At the MACE-MPA-0 (machine-learned potential) level, Zn2PbS3 (space group P-3m1) shows a modulus of rigidity (Hill average) of 23.47 GPa, a Young's modulus (Voigt–Reuss–Hill average) of 63.42 GPa, a C11 of 90.79 GPa, a C12 of 59.40 GPa, a C13 of 52.84 GPa and a C33 of 131.4 GPa. At the PET-OMat-S (machine-learned potential) level, RuIr3Ni4Ge4 (space group P3m1) shows a modulus of rigidity (Hill average) of 19.79 GPa, a Young's modulus (Voigt–Reuss–Hill average) of 57.03 GPa, a C11 of 268.5 GPa, a C12 of 226.3 GPa, a C13 of 112.2 GPa and a C33 of 156.9 GPa. According to PET-OMat-S (machine-learned potential), AlCu2V (space group #225) has a modulus of rigidity (Hill average) of 51.85 GPa, a Young's modulus (Voigt–Reuss–Hill average) of 139.3 GPa, a C11 of 170.1 GPa, a C12 of 136.7 GPa, a C44 of 105.6 GPa and a VRH Poisson's ratio of 0.343. According to PET-OMat-S (machine-learned potential), Al2CoRu2 (space group #139) has a modulus of rigidity (Hill average) of 79.09 GPa, a Young's modulus (Voigt–Reuss–Hill average) of 205.9 GPa, a C11 of 220.7 GPa, a C12 of 157.3 GPa, a C13 of 138.1 GPa and a C33 of 248.5 GPa. At the PET-OMat-S (machine-learned potential) level, Ni3Co5Nb4 (space group #6) shows a modulus of rigidity (Hill average) of 84.98 GPa, a Young's modulus (Voigt–Reuss–Hill average) of 222.3 GPa, a maximum zone-centre phonon frequency ω_max of the modelled cell of 370.6 cm⁻¹, a formation energy referenced to the P63/mmc phases of NbCo2 and NbNi2 of 5.517 meV atom⁻¹, a VRH Poisson's ratio of 0.308 and a longitudinal wave velocity of the polycrystalline aggregate of 5.807 km s⁻¹. In the lab, TiO2 (P42/mnm) shows a transverse speed of sound of 5.14 km/s (Voigt-Reuss-Hill average of measured elastic constants). In the lab, TiO2 (phase not stated) shows a shear modulus of 112 GPa. In the lab, TiO2 (rutile, P42/mnm) shows a Poisson's ratio of 0.28 and a longitudinal speed of sound of 9.15 km/s (polycrystal). In the lab, TiO2 (tetragonal) shows a Young's modulus of 283 GPa. According to DFT-r2SCAN, TiO2 (space group #227) has a modulus of rigidity (Hill average) of 18.35 GPa, a Young's modulus (Voigt–Reuss–Hill average) of 51.86 GPa, a VRH Poisson's ratio of 0.413, a longitudinal wave velocity of the polycrystalline aggregate of 8.221 km s⁻¹ and a transverse sound velocity v_t of the polycrystalline aggregate of 3.171 km s⁻¹. At the DFT-PBEsol level, HgAu2SiS2Se2 (space group #5) shows a modulus of rigidity (Hill average) of 9.46 GPa, a Young's modulus (Voigt–Reuss–Hill average) of 24.19 GPa, a VRH Poisson's ratio of 0.278, a longitudinal wave velocity of the polycrystalline aggregate of 2.037 km s⁻¹ and a transverse sound velocity v_t of the polycrystalline aggregate of 1.129 km s⁻¹. According to rVV10, RuNa2Cl6 (space group #148) has a modulus of rigidity (Hill average) of 9.48 GPa, a Young's modulus (Voigt–Reuss–Hill average) of 24.61 GPa, a C11 of 38.36 GPa, a C12 of 16.57 GPa, a C13 of 12.30 GPa and a C33 of 27.59 GPa.